Calculated properties

- B1 Sc2 Sn3 Zr3 [P6$_{3}$/mcm]: a learned potential, quasi-harmonic to first order, at constant pressure, on a structure that the potential relaxed and DFT didn't constant-pressure heat capacity at room temperature from a machine-learning potential 207.0 J/(mol K)
- xenotime YPO4 [I41/amd]: r²SCAN, harmonic, at constant volume molar heat capacity at constant volume at 298 K (harmonic, r²SCAN) 98.4 J/(mol K) [experimental value: heat capacity = 103.81 J/(mol K) (298 K)]
- SnSiF6 [P3]: a learned potential, harmonic, on a structure that the potential relaxed and DFT didn't upper-to-lower edge frequency ratio of the lowest phonon band gap (machine-learning potential, 1 if no gap) 1.14, zero-point vibrational energy (ZPVE) from a machine-learning interatomic potential 63.2 meV per atom, MLIP vibrational entropy S$_{vib}$ at 298 K 191.2 J/(mol K)
- As2 P1 Ru3 Zr3 [P$\bar{6}$2m]: a learned potential, harmonic, at constant volume, on a structure that the potential relaxed and DFT didn't harmonic heat capacity at 298 K by a learned potential 207.0 J/(mol K)
- Br1 H3 K4 [Pm$\bar{3}$m]: PBEsol (remark: doubtful) α$_{V}$/3 (300 K) 53.11 ppm/°C, Grüneisen coefficient at a temperature of 300 K 1.837, heat capacity at room temperature under constant pressure 190.00 J/(mol K), S_298.15 287.20 J/(mol K)
- Ba1 Ni1 S2 [P4/nmm], double counting: fixed, kelvin: 600: PBEsol+DMFT at 600 K with a fixed double counting, paramagnetic energy gap from paramagnetic DMFT 0.0 eV, mass enhancement m*/m from DFT+DMFT 1.6, Sommerfeld coefficient γ per formula unit from DMFT 7.7 mJ/(mol K²), largest long-lived local moment along one axis in paramagnetic DMFT 0.3 Bohr magnetons, highest DMFT-calculated instantaneous local moment along the quantization axis 1.11 Bohr magnetons [experimental value: Ba1 Ni1 S2 (P4/nmm): Sommerfeld coefficient = 2.148 mJ/(mol K²) (below 8 K, by relaxation calorimetry, on single crystals)]
- Gd1 H6 Re1 Sc1 [F$\bar{4}$3m], element: H: PET-OMat, harmonic, at constant volume, on a structure that the potential relaxed and DFT didn't harmonic heat capacity at 298 K by a learned potential 130.5 J/(mol K)
- Ag1 La1 Sb2 [P4/nmm], at 8 GPa: PET-OMAD-S (machine-learned potential) lowest optical phonon frequency at Γ (imaginary shown as negative) 60.43 cm⁻¹, α$_{V}$/3 (300 K) 12.84 ppm/°C, Grüneisen coefficient at a temperature of 300 K 2.089, heat capacity at room temperature under constant pressure 99.36 J/(mol K), S_298.15 168.20 J/(mol K) [experimental value: Ag1 La1 Sb2 (P4/nmm) at ambient pressure: linear thermal expansion coefficient = 15 10⁻⁶/K (single crystal, 300 K, capacitive dilatometry of Bud'ko et al.)]